DFT results

TiWSe4 [P2/m] by r2SCAN+rVV10 → density of states within about 0.2 eV of the Fermi level 0.527 states/eV per atom, shear modulus (Hill average) 29.29 GPa, Young's modulus (Hill average) 71.53 GPa, Poisson's ratio (Hill average) 0.221
K0.5Na0.5TaO3/BiScO3 heterostructure on a (001) BiScO3 substrate by a dielectric-dependent hybrid + spin-orbit coupling (remark: this method failed a lab check: barrier for electrons) → electron barrier from the first layer into the second 0.480 eV
Cs2Sr2(CO3)3 [I213] by r2SCAN + spin-orbit coupling → r2SCAN gap with the coupling 5.27 eV
BaIr [P6_3/mmc] by DFT-r2SCAN → unscreened plasma energy of free electrons 5.04 eV, least unscreened plasma energy over polarisations 1.95 eV, lowest plasmon 8.81 eV, plasmonic quality −ε1/ε2 at 633 nm 0.30, sunlight absorbed by an opaque piece 53 %
C9H14N2O2 [P2_1] by r2SCAN+rVV10 → formation energy -0.28 eV per atom
PtCoO2 delafossite, at p = 10 GPa by DFT-HSE06 → calculated band gap 0.00 eV [lab value: PtCoO2 (delafossite 3R, R-3m) at ambient pressure: band gap = 0 eV (metallic, no gap)]
(SiO2)0.667(K2O)0.2(P2O5)0.1(Na2O)0.033 glass by r2SCAN+rVV10 (remark: a learned potential made the glass) → density 2.29 g/cm³
triclinic bismuth nickelate by r2SCAN+U → rms displacement along one axis at 0 K (Bi) 0.029 Å, rms displacement along one axis at 0 K (Ni) 0.039 Å, rms displacement along one axis at 0 K (O) 0.056 Å
BaAl2Se4 (010) [Cccm], outermost layer a half-occupied layer of Ba, subsurface Se by r2SCAN+rVV10 → surface energy 0.51 J/m²
LiZn3F8 [Cm] by DFT-r2SCAN → magnetisation 0.074 T, spin polarisation at Fermi level -59 %
Ac4SiS3 [I4/mmm] by r2SCAN+rVV10 → resistivity times mean free path along worst axis 28.6 ×10⁻¹⁶ Ω m²
zinc-blende GaAs [F-43m], Be on Ga's site next to Be on Ga's site by DFT-r2SCAN → lowest energy found relative to the nearest pair (charge -2, 5.67 Å apart) -0.11 eV
Zr2S [P6_3/mmc], -0.75% uniaxial deformation along [0001] by GFN1-xTB (tight binding) → volume 24.7 Å³ per atom
RbAsSe2 [C2/c] by r2SCAN+rVV10 → mean Bader charge (Rb) 0.82 e, mean Bader charge (As) 0.47 e, mean Bader charge (Se) -0.64 e
La6OsO12 [R-3], gap: own, wavelength: 248, period: 100, width: 30, height: 150 by Meep, on r2SCAN → wire-grid extinction ratio at 248 nm 4.0 dB, wire-grid transmittance at 248 nm 86 %
Ba2TiS4 [Pnma], P on S's site, site 4c at 0.19 0.25 0.4 by r2SCAN+rVV10 with HSE06 band edges → emission width at 300 K (electron capture at charge 0) 0.41 eV
MgSn(SO4)2 [C2/m] by r2SCAN + spin-orbit coupling → r2SCAN gap with the coupling 4.48 eV
HHgOF [Pmn2_1] by DFT-HSE06 → calculated band gap 1.78 eV
NbRh [P2/m], (110) surface by DFT-r2SCAN → surface energy 2.39 J/m²
Sr2RhF7 [P2_1/c] by DFT-HSE06 → calculated band gap 4.53 eV
TlCuF2 [P2_1/m] by r2SCAN+rVV10 → volume 17.7 Å³ per atom
Er7Ni2Te2 [Imm2] by DFT-r2SCAN → field gradient Vzz (Ni) 5.63 ×10²¹ V/m², field gradient's asymmetry (Ni) 0.08, quadrupole coupling size (Ni) 22.1 MHz, highest NQR line (Ni) 11.0 MHz
lanthanum chromite [Imma] by r2SCAN+U → mean electron effective mass 1.00 electron masses
K3TaO4 [Fmm2] by DFT-r2SCAN → cohesive energy with spin-orbit coupling 5.10 eV/atom
MoFe2Ni [P4/mmm] by DFT-r2SCAN → field gradient Vzz (Ni) -1.70 ×10²¹ V/m², field gradient's asymmetry (Ni) 0.00, quadrupole coupling size (Ni) 6.66 MHz, highest NQR line (Ni) 3.33 MHz
2H-tungsten diselenide, W_{Se} defect by r2SCAN+rVV10 with HSE06 band edges (remark: further charges may be stable) → unpaired electrons (charge +1) 1, unpaired electrons (charge 0) 2, unpaired electrons (charge -1) 1
Bi4NiS7 [C2/m] by r2SCAN shifted to the HSE06 gap → refractive index at long wavelengths 3.36, electronic permittivity 11.3, refractive index at 589 nm 4.15, birefringence at long wavelengths 0.447, birefringence at 589 nm 0.884, onset of direct absorption at 1 per μm 1.89 eV
Rb2Co(SeO4)2·6H2O [P21/c] by r2SCAN+U → elastic constant (C11) 36.0 GPa, elastic constant (C12) 19.8 GPa, elastic constant (C13) 22.4 GPa, elastic constant (C22) 42.2 GPa, elastic constant (C23) 15.6 GPa, elastic constant (C33) 42.5 GPa
Pm-3m SrTiO3(110) on F-43m ScAuSn(110) by r2SCAN+rVV10 → work of separation 1.59 J/m², shortest distance across 1.94 Å, interface dipole 0.14 eV
Y6ON5 [C2/m] by DFT-r2SCAN → bulk modulus 169 GPa
Ca2Au3ZnSi4 [P-4m2] by DFT-r2SCAN → permittivity at 633 nm (ε1) 3.2, permittivity at 633 nm (ε2) 13
Sc2TaCo3 [Cmmm] by DFT-r2SCAN → calculated band gap 0.00 eV